Computed values

crystal; symmetry; system; measured; theory; remark; result
WC-type NbN; P-6m2; -; NbN (phase not stated): Sommerfeld coefficient = 2.6 mJ/(mol K²) (low-temperature specific heat); PBEsol+DMFT; -; electronic specific heat coefficient 0.282 mJ/(mol K²)
trigonal VTi2C3; P-3m1; -; -; PBEsol+DMFT; -; electronic specific heat coefficient 6.036 mJ/(mol K²)
orthorhombic Pt4Mg2Si3; Cmce; -; -; r2SCAN; -; "distance to the convex hull 42 meV/atom; energy of cohesion 5.24 eV per atom; density of states at the Fermi energy 0.32 per eV per atom; Sommerfeld parameter γ from the bare DOS at EF 6.84 mJ/(mol K²); ρ 10.8 g/cm³; formation energy per atom including spin-orbit coupling -0.761 eV per atom"
amorphous Hf54Si24La11Ti11 oxide; -; -; -; r2SCAN+rVV10; a learned potential made the glass; "vibrational entropy (300 K) 2.31 k_B per atom; E_ZPE 75.6 meV/atom"
orthorhombic CrC; Cmcm; on the lattice of CrB; -; PBEsol+DMFT; -; electronic specific heat coefficient 4.994 mJ/(mol K²)
orthorhombic Ni2ScSi2; Fmmm; -; -; PET-OMAD-S (machine-learned potential); -; "direction-averaged CLTE at 300 K 10.51 10⁻⁶/K; Grüneisen γ(300 K) 1.718; Cp at 300 K 110.80 J/(mol K); standard entropy at 298.15 K 122.95 J/(mol K)"
tetragonal FeOF; P4_2/m; -; -; r2SCAN+U; -; "heat capacity at 50 K and constant volume 6.0 J/(mol K); heat capacity at 100 K and constant volume 23.1 J/(mol K); heat capacity at 200 K and constant volume 47.7 J/(mol K); heat capacity at 298 K and constant volume 59.4 J/(mol K); heat capacity at 600 K and constant volume 70.2 J/(mol K); heat capacity at 1000 K and constant volume 73.2 J/(mol K)"
Cu3CoO6; Cmmm; -; -; r2SCAN+U; -; "density of states at the Fermi energy 0.21 per eV per atom; Sommerfeld parameter γ from the bare DOS at EF 5.1 mJ/(mol K²); ρ 5.88 g/cm³"
monoclinic MoNb4Zr; C2/m; -; -; r2SCAN; -; "distance to the convex hull 58 meV/atom; energy of cohesion 6.17 eV per atom; density of states at the Fermi energy 1.19 per eV per atom; Sommerfeld parameter γ from the bare DOS at EF 16.80 mJ/(mol K²); ρ 8.46 g/cm³"
Sc2MoB6; P6/mmm; -; -; r2SCAN; -; "wavenumber of the lowest-lying optical phonon at the Brillouin zone centre (negative if imaginary) 254.1 cm-1; direction-averaged CLTE at 300 K 5.468 10⁻⁶/K; Grüneisen γ(300 K) 1.392; Cp at 300 K 139.95 J/(mol K); standard entropy at 298.15 K 98.10 J/(mol K)"
tetragonal GaLa5Se4; I4/m; -; -; r2SCAN+rVV10; -; "distance to the convex hull 6 meV/atom; energy of cohesion 5.47 eV per atom; density of states at the Fermi energy 0.40 per eV per atom; Sommerfeld parameter γ from the bare DOS at EF 9.4 mJ/(mol K²); ρ 6.23 g/cm³"
ZnF2; Pbcn; -; ZnF2 (P42/mnm): standard entropy = 73.7 J/(mol K) (298 K); r2SCAN; -; "vibrational entropy S_vib at T = 50 K 4.5 J/(mol K); vibrational entropy S_vib at T = 100 K 18.9 J/(mol K); vibrational entropy S_vib at T = 200 K 49.2 J/(mol K); vibrational entropy S_vib at T = 298 K 73.5 J/(mol K); vibrational entropy S_vib at T = 600 K 121.8 J/(mol K); vibrational entropy S_vib at T = 1000 K 159.0 J/(mol K)"
high-temperature clinoenstatite (MgSiO3); C2/c; -; MgSiO3 (phase not stated): heat capacity = 78.5 J/(mol K); r2SCAN, harmonic, at constant volume; -; harmonic heat capacity CV at 298 K (r2SCAN) 80.5 J/(mol K)
TiCo8; I4/mmm; -2.4% uniaxial strain along [001], other dimensions held; -; PBEsol+DMFT; -; electronic specific heat coefficient 88.092 mJ/(mol K²)
hexagonal Ta5Ge3; P6_3/mcm; -; -; r2SCAN; -; "distance to the convex hull 100 meV/atom; energy of cohesion 6.75 eV per atom; density of states at the Fermi energy 0.66 per eV per atom; Sommerfeld parameter γ from the bare DOS at EF 12.48 mJ/(mol K²); ρ 14.04 g/cm³; formation energy per atom including spin-orbit coupling -0.338 eV per atom"
rhombohedral Al3CuSc2; R-3m; -; -; r2SCAN; -; "heat capacity at 50 K and constant volume 22.2 J/(mol K); heat capacity at 100 K and constant volume 73.2 J/(mol K); heat capacity at 200 K and constant volume 120.6 J/(mol K); heat capacity at 298 K and constant volume 135.0 J/(mol K); heat capacity at 600 K and constant volume 145.8 J/(mol K); heat capacity at 1000 K and constant volume 148.2 J/(mol K)"
La3AgSiSe7; P63; -; -; r2SCAN; -; "heat capacity at 50 K and constant volume 121 J/(mol K); heat capacity at 100 K and constant volume 215 J/(mol K); heat capacity at 200 K and constant volume 269 J/(mol K); heat capacity at 298 K and constant volume 284 J/(mol K); heat capacity at 600 K and constant volume 295 J/(mol K); heat capacity at 1000 K and constant volume 298 J/(mol K)"
orthorhombic Pt2Ca2Si3; Cmcm; -; -; r2SCAN; -; "distance to the convex hull 102 meV/atom; energy of cohesion 5.07 eV per atom; density of states at the Fermi energy 0.26 per eV per atom; Sommerfeld parameter γ from the bare DOS at EF 4.27 mJ/(mol K²); ρ 7.18 g/cm³; formation energy per atom including spin-orbit coupling -0.840 eV per atom"
cubic ReO3; -; -; Sommerfeld coefficient = 2.8 mJ/(mol K²) (below 4 K, by quasi-adiabatic calorimetry, on a single crystal); PBEsol with the coupling to phonons; -; electronic heat capacity coefficient γel 2.40 mJ/(mol K²)
MnCu4S5; I-4; -; -; PBEsol+DMFT; -; electronic specific heat coefficient 22.30 mJ/(mol K²)
monoclinic SnGaLa; Cc; -; -; r2SCAN; -; "distance to the convex hull 28 meV/atom; energy of cohesion 4.13 eV per atom; density of states at the Fermi energy 0.06 per eV per atom; Sommerfeld parameter γ from the bare DOS at EF 0.45 mJ/(mol K²); ρ 6.75 g/cm³; formation energy per atom including spin-orbit coupling -0.786 eV per atom"
monoclinic Cu2Sr2S3; C2/m; -; -; r2SCAN; -; "heat capacity at 50 K and constant volume 56.7 J/(mol K); heat capacity at 100 K and constant volume 112.0 J/(mol K); heat capacity at 200 K and constant volume 152.6 J/(mol K); heat capacity at 298 K and constant volume 163.8 J/(mol K); heat capacity at 600 K and constant volume 171.5 J/(mol K); heat capacity at 1000 K and constant volume 173.6 J/(mol K)"
orthorhombic GaV12Si3; Pmmm; -; -; r2SCAN; -; "distance to the convex hull 14 meV/atom; energy of cohesion 4.99 eV per atom; density of states at the Fermi energy 1.11 per eV per atom; Sommerfeld parameter γ from the bare DOS at EF 41.8 mJ/(mol K²); ρ 6.13 g/cm³"
orthorhombic PtCaO3; Pnma; -; -; r2SCAN; -; "vibrational entropy S_vib at T = 50 K 5.0 J/(mol K); vibrational entropy S_vib at T = 100 K 23.0 J/(mol K); vibrational entropy S_vib at T = 200 K 63.0 J/(mol K); vibrational entropy S_vib at T = 298 K 98.0 J/(mol K); vibrational entropy S_vib at T = 600 K 173.5 J/(mol K); vibrational entropy S_vib at T = 1000 K 234.5 J/(mol K)"
orthorhombic CaBa3; Immm; -; -; r2SCAN; -; "distance to the convex hull 1 meV/atom; energy of cohesion 2.05 eV per atom; density of states at the Fermi energy 0.55 per eV per atom; Sommerfeld parameter γ from the bare DOS at EF 5.20 mJ/(mol K²); ρ 3.12 g/cm³"
orthorhombic NiIr3 (110); Pmmm; 4.4 Å film; -; PBEsol+DMFT; -; electronic specific heat coefficient 14.488 mJ/(mol K²)
CoPdSe4; P21/c; -; -; r2SCAN; -; "distance to the convex hull 45 meV/atom; energy of cohesion 3.44 eV per atom; density of states at the Fermi energy 0.46 per eV per atom; Sommerfeld parameter γ from the bare DOS at EF 6.48 mJ/(mol K²); ρ 7.09 g/cm³"
MnP-type FeAs; Pnma; (001) surface, 11.8 Å film; -; PBEsol+DMFT; not the ground state; electronic specific heat coefficient 21.38 mJ/(mol K²)
triclinic Cr2YSr3O8; P1; -; -; r2SCAN+U; -; "heat capacity at 50 K and constant volume 42 J/(mol K); heat capacity at 100 K and constant volume 125 J/(mol K); heat capacity at 200 K and constant volume 231 J/(mol K); heat capacity at 298 K and constant volume 281 J/(mol K); heat capacity at 600 K and constant volume 329 J/(mol K); heat capacity at 1000 K and constant volume 342 J/(mol K)"
tetragonal GaCo6Sc8Ge; I4/mmm; -; -; PBEsol+DMFT; -; electronic specific heat coefficient 37.66 mJ/(mol K²)
monoclinic WGd2O6; P2/c; -; -; r2SCAN; -; "heat capacity at 50 K and constant volume 31.5 J/(mol K); heat capacity at 100 K and constant volume 76.5 J/(mol K); heat capacity at 200 K and constant volume 139.5 J/(mol K); heat capacity at 298 K and constant volume 172.8 J/(mol K); heat capacity at 600 K and constant volume 208.8 J/(mol K); heat capacity at 1000 K and constant volume 218.7 J/(mol K)"
monoclinic SnFeLaSrO6; Pc; -; -; r2SCAN+U; -; "heat capacity at 50 K and constant volume 34 J/(mol K); heat capacity at 100 K and constant volume 92 J/(mol K); heat capacity at 200 K and constant volume 168 J/(mol K); heat capacity at 298 K and constant volume 203 J/(mol K); heat capacity at 600 K and constant volume 236 J/(mol K); heat capacity at 1000 K and constant volume 244 J/(mol K)"